{"formula": "BaPtIn2", "sg": "Cmcm", "xc": "PBEsol + SOC", "electron–phonon coupling constant λ": 0.33, "relative contribution of the three lowest phonon branches to λ [%]": 26, "superconducting transition temperature [K]": 0.00, "Tc (anisotropic) [K]": 0.00, "electronic specific heat coefficient γ including electron-phonon enhancement [mJ/(K² mol of formula units)]": 5.1, "electronic density of states N(EF) for both spin directions [per eV per atom]": 0.41}
{"formula": "W2FeB2", "sg": "Immm", "xc": "DFT-r2SCAN", "ε1 at 633 nm": 1.4, "imaginary part of the dielectric constant at a wavelength of 633 nm": 28}
{"formula": "CaInVF6", "sg": "P312", "case": "+2% uniaxial strain along [0001]", "xc": "DFT-r2SCAN", "largest local spin magnetic moment μ_spin [μ_B]": 1.856, "strain-induced change in total energy [meV atom⁻¹]": -0.005, "uniaxial stress (tension positive) [GPa]": 0.318}
{"formula": "Sr2CrF8", "sg": "C2/m", "xc": "r2SCAN + SOC", "spin magnetisation [T]": 0.14}
{"formula": "MgF2(110)/Ba2ZnN2(110) stack", "xc": "r2SCAN+rVV10", "separation work [J m-2]": 0.431, "closest atomic contact across the interface [Å]": 2.93, "interface dipole Δ [eV]": 0.128}
{"formula": "CsTi3GaBi4", "sg": "P6/mmm", "xc": "r2SCAN+rVV10", "remark": "the magnetic order is undecided", "net magnetic moment μ [μB per atom]": 0.2}
{"formula": "Sc5Ni4Pd", "sg": "P4/mmm", "xc": "DFT-r2SCAN", "color coordinate L*": 65, "CIELAB red-green coordinate a*": 8, "CIELAB yellow-blue coordinate b*": -1, "CIE 1976 a,b chroma": 8}
{"formula": "MgV8O20", "sg": "Pm", "xc": "r2SCAN+U+rVV10", "hydrostatic bulk modulus [GPa]": 45.2}
{"formula": "NaPbB5O9", "sg": "P2_1/c", "case": "Mg-for-Na substitution (MgNa), Δμ at the growth limit of lowest defect ΔHf", "xc": "r2SCAN with HSE06 band edges", "remark": "further charges may be stable", "formation energy with the Fermi level at midgap [eV]": 0.93}
{"formula": "Mg3Ag2Ga", "sg": "P4/mmm", "xc": "DFT-r2SCAN", "color coordinate L*": 93, "CIELAB red-green coordinate a*": 0.00, "CIELAB yellow-blue coordinate b*": 2, "CIE 1976 a,b chroma": 2}
{"formula": "amorphous Si4O5N2", "case": "O on N's site", "xc": "DFT-HSE06", "remark": "this method missed its lab check in oxides; a learned potential made the glass; HSE06 spreads holes too much in silica; often inside a band", "site-to-site standard deviation of the vertical transition level (0 → -1) relative to the valence band maximum [eV]": 0.50}
{"formula": "RbAu2PSe4(010) slab", "sg": "I222", "case": "4.0 Å slab", "xc": "HISS", "conduction band minimum below the vacuum level [eV]": 2.8}
{"formula": "ZnGaAlF6", "sg": "P312", "xc": "DFT-r2SCAN", "average electron effective mass [m_e]": 0.62}
{"formula": "Ce(HCO2)3", "sg": "R3m", "case": "(11-20) surface, ending in O over H, C and O, from the bulk band edges", "xc": "r2SCAN+U", "conduction band minimum below the vacuum level [eV]": 2.9}
{"formula": "SrAuSb", "sg": "I41md", "xc": "r2SCAN+rVV10", "theoretical density [g/cc]": 7.94, "energy relative to competing phases [meV atom⁻¹]": 75, "energy of cohesion [eV atom⁻¹]": 3.78, "N(EF) [per eV per atom]": 0.28}
{"formula": "Pb4O(BO3)(PO4)", "sg": "P2_1/c", "case": "missing B atom (VB)", "xc": "r2SCAN with HSE06 band edges", "trap level Et − Ev (2+/+) [eV]": 0.90, "trap depth Ec − Et (2+/+) [eV]": 3.01, "trap level Et − Ev (+/−) [eV]": 1.39, "trap depth Ec − Et (+/−) [eV]": 2.52, "trap level Et − Ev (−/3−) [eV]": 1.43, "trap depth Ec − Et (−/3−) [eV]": 2.49}
{"formula": "Ba4Ge3S9Cl2", "sg": "P6_3", "xc": "DFT-HSE06", "mean atomic volume [Å³/atom]": 29, "experiment": "volume 27.96 Å³/atom (293 K, diffraction)"}
{"formula": "ordered Sr0.5Ca0.5RhO3", "sg": "C2/m", "xc": "DFT-HSE06", "electronic DOS in a window of about ±0.4 eV centered on the Fermi energy [states/eV per atom]": 0.100, "electron spin polarization in an energy window around EF [%]": -97.13, "largest local spin magnetic moment μ_spin [μ_B]": 0.576}
{"formula": "LaAg", "sg": "Cmcm", "xc": "DFT-r2SCAN", "principal component of the electric field gradient at the lanthanum site [×10²¹ V/m²]": -4.05, "electric field gradient asymmetry η at the lanthanum nucleus": 0.79, "La quadrupolar coupling magnitude [MHz]": 20.2, "highest NQR transition frequency for La [MHz]": 4.03, "principal component of the electric field gradient at the silver site [×10²¹ V/m²]": -6.45, "electric field gradient asymmetry η at the silver nucleus": 0.92}
{"formula": "Ca3Ga2P4", "sg": "C2/c", "case": "Ga on P's site, site 8f at 0.11 0.33 0.48", "xc": "DFT-HSE06", "trap level Et − Ev (−/2−) [eV]": 1.18, "trap depth Ec − Et (−/2−) [eV]": 0.50}
{"formula": "CaCr2Se4", "sg": "P2/m", "case": "temp. 600 K", "xc": "DFT-r2SCAN", "κph ∥ a [W/m-K]": 3.5, "b-direction phonon thermal conductivity kph [W/m-K]": 4.5, "κ_lat (c axis) [W/m-K]": 2.2}
{"formula": "C16H11ClOSe", "sg": "P-1", "xc": "r2SCAN+rVV10", "hull distance [meV atom⁻¹]": 254, "energy of cohesion [eV atom⁻¹]": 5.19, "theoretical density [g/cc]": 1.73}
{"formula": "Ti4NiAg", "sg": "P4/mmm", "xc": "DFT-r2SCAN", "formation energy from the elements [eV atom⁻¹]": -0.2}
{"formula": "β-PrZnPO", "case": "free carriers (electrons)", "xc": "r2SCAN + SOC", "absolute Seebeck coefficient S(T = 600 K) at doping level N = 1e+18 cm⁻³ [uV/K]": -690, "absolute Seebeck coefficient S(T = 600 K) at doping level N = 1e+19 cm⁻³ [uV/K]": -492, "absolute Seebeck coefficient S(T = 600 K) at doping level N = 1e+20 cm⁻³ [uV/K]": -295, "absolute Seebeck coefficient S(T = 600 K) at doping level N = 1e+21 cm⁻³ [uV/K]": -110}